GaAl2P3 (Cc), electrons | HSE06+SOC | S (900 K, doping 1e+18 cm⁻³) -620 μV/K | S (900 K, doping 1e+19 cm⁻³) -422 μV/K | S (900 K, doping 1e+20 cm⁻³) -231 μV/K | S (900 K, doping 1e+21 cm⁻³) -89 μV/K
TlFeI3 (Pnma) | hybrid DFT (HSE06) | computed bandgap 2.8 eV
ordered Na0.5Li1.5ZnGeSe4 (P1) | DFT-PBEsol | static k value 9
cubic SrTiO3 (110)/cubic GaP (110) junction | r2SCAN+rVV10 | interface separation energy 1.24 J/m² | shortest interfacial contact distance 1.98 Å | interfacial dipole -1.51 eV
BaMg3In2 (C2/m) | DFT (r2SCAN) | main component Vzz of the EFG tensor at Ba 2.10 ×10²¹ V/m² | EFG asymmetry parameter η at the Ba site 0.86 | absolute value of the nuclear quadrupole coupling constant of barium 12.0 MHz | maximum barium nuclear quadrupole resonance (NQR) frequency 6.69 MHz
Hg2Ru2O7 (Fd-3m) | DFT (r2SCAN) | volume per atom 12 Å³ per atom; vs experimental value: volume = 12.06 Å³/atom (293 K, diffraction)
Ba2CaS3 (P-3m1) | r2SCAN+rVV10 | me* (DOS) 1.1 m_0 | conduction-band effective DOS at 300 K 2.8e+19 per cm³ | gap to the next-higher conduction band 1.51 eV | mh* 1.0 m_0 | hole DOS effective mass 1.0 m_0 | effective density of states in the valence band at 300 K 2.6e+19 per cm³
Co5Al6 (Immm) | DFT (r2SCAN) | crystal density 5.65 g/cc | energy above the convex hull of competing phases 47 meV atom⁻¹ | cohesive energy 4.57 eV/atom | DOS(EF) 0.31 per eV per atom
Pd14InTe (P4/mmm) | DFT (r2SCAN) | N_4d(EF) of Pd in states/(eV·Pd atom) 0.87 | N_5s(EF) of In in states/(eV·In atom) 0.061 | N_5p(EF) of In in states/(eV·In atom) 0.17 | N_5s(EF) of Te in states/(eV·Te atom) 0.13 | N_5p(EF) of Te in states/(eV·Te atom) 0.37
CaAl2SiO6 (Cc) | DFT (r2SCAN) | hole eff. mass (9° from c) 7.0 m_0 | effective mass of holes in the b direction 16 m_0 | hole effective mass mh* at 9° from the (100) normal 22 m_0
CaLaNiCu (Amm2) | HSE12s | near-Fermi-level density of states (DOS, window half-width ≈ 0.2 eV) 0.621 states/eV per atom | average band velocity magnitude at EF 3.865 10⁵ m/s
Pt3SSe5 (P3m1) | rVV10 | lowest zone-centre optic mode frequency (negative when imaginary) 28.65 1/cm
La4AsP2Se (P2/m) | r2SCAN+rVV10 | C11 134 GPa | C12 40.6 GPa | C13 55.3 GPa | C22 135 GPa | C23 55.6 GPa | C33 120 GPa
Rb3Ta2AsS11 (Cc) | r2SCAN+rVV10 | C11 47.3 GPa | C12 12.4 GPa | C13 17.1 GPa | C22 27.2 GPa | C23 12.1 GPa | C33 34.7 GPa
CaZrAl4 (F-43m) | DFT (r2SCAN) | main component Vzz of the EFG tensor at Ca 0.00 ×10²¹ V/m² | main component Vzz of the EFG tensor at Zr 0.00 ×10²¹ V/m² | main component Vzz of the EFG tensor at Al 0.94 ×10²¹ V/m² | EFG asymmetry parameter η at the Al site 0.00 | absolute value of the nuclear quadrupole coupling constant of aluminum 3.34 MHz | maximum aluminum nuclear quadrupole resonance (NQR) frequency 1.00 MHz
BaCuAs2O7 (P2_1/c) | DFT (r2SCAN) | net magnetic moment μ 0.0 μ_B/atom
ordered Sn0.5Ge0.5SSe (P2_1/m), sheet, 4 layers thick | rVV10 (remark: doubtful: the cell may not be fully relaxed) | CBM depth below vacuum 5.7 eV
Sc2Rh5GeB2 (P4/mbm) | DFT (r2SCAN) | g(EF) 0.19 per eV per atom
Sc6Tl2InS3 (C2/m) | r2SCAN+rVV10 | formation energy from the elements -1.4 eV/atom
Ca4ScSn3 (I4/mcm) | DFT (r2SCAN) | DOS at the Fermi level (SOC included) 0.19 per eV per atom
lithium niobate-type MgTiO3 | PET-OMAD-S (machine-learned potential) | volume per atom 10 Å³ per atom; vs experimental value: MgTiO3 (R-3): volume = 10.26 Å³/atom (diffraction)
Cd31CoO16Te16 (C2) | DFT (r2SCAN) (remark: the magnetic order is undecided) | maximum atomic magnetic moment μ_max 2.31 μB | saturation magnetisation μ_0M_s 0.02 T | min(E_non-FM) − EFM -1 meV per magnetic atom
TlV5S8 (Cm) | DFT (r2SCAN) | rms displacement of Tl along the a axis at 298 K 0.230 Å | root-mean-square displacement of thallium atoms along b at 298 K 0.152 Å | rms displacement of Tl along c at 298 K 0.196 Å | rms displacement of V along the a axis at 298 K 0.084 Å | root-mean-square displacement of vanadium atoms along b at 298 K 0.079 Å | rms displacement of V along c at 298 K 0.082 Å
Heusler Co2MnGe (110)/β-ZrMo2O8 (001) junction | r2SCAN+rVV10 (remark: this method failed a lab check: work of separation) | interface separation energy 1.23 J/m²
ScTi3 (Cmcm) | DFT (r2SCAN) | C11 168 GPa | C12 62.3 GPa | C13 60.0 GPa | C22 173 GPa | C23 57.2 GPa | C33 169 GPa
Ba2ReO5(OH) (Cm) | DFT (r2SCAN) | energy above the convex hull 0.0 meV atom⁻¹ | cohesive energy 5.47 eV/atom | crystal density 6.35 g/cc | formation energy with SOC -2.366 eV/atom
Rb2Cu2TiS4 (P4_2/mcm), sulfur vacancy defect, in the growth environment that most promotes this defect | r2SCAN with HSE06 band edges (remark: further charges may be stable) | formation energy in the +2 charge state with the Fermi level at the valence band maximum 1.18 eV | formation energy in the +1 charge state with the Fermi level at the valence band maximum 1.13 eV | formation energy in the 0 charge state with the Fermi level at the valence band maximum 2.77 eV
PrP5 (P2_1/m), holes | hybrid DFT (HSE06) | S (900 K, doping 1e+18 cm⁻³) -42 μV/K | S (900 K, doping 1e+19 cm⁻³) 330 μV/K | S (900 K, doping 1e+20 cm⁻³) 263 μV/K | S (900 K, doping 1e+21 cm⁻³) 109 μV/K
ordered Hf0.5Zr0.5SnO3 (P2_1/c) | r2SCAN+rVV10 | computed minimum direct band gap 1.17 eV
Mg2InPN4 (Pmn2_1), interstitial indium, equilibrated with the crystal's decomposition phases | r2SCAN with HSE06 band edges (remark: further charges may be stable) | formation energy in the +1 charge state with the Fermi level at the valence band maximum 4.87 eV
ScSbTe3 (Pnma), (0 0 1) surface plane, Te-terminated, with Sb beneath, from the bulk band edges | r2SCAN+rVV10 | valence band maximum below the vacuum level 5.1 eV
Mg2In2S5 (P-3m1) | r2SCAN+rVV10 | main component Vzz of the EFG tensor at Mg 0.25 ×10²¹ V/m² | EFG asymmetry parameter η at the Mg site 0.00 | absolute value of the nuclear quadrupole coupling constant of magnesium 1.19 MHz | maximum magnesium nuclear quadrupole resonance (NQR) frequency 0.356 MHz | main component Vzz of the EFG tensor at In -11.3 ×10²¹ V/m² | EFG asymmetry parameter η at the In site 0.00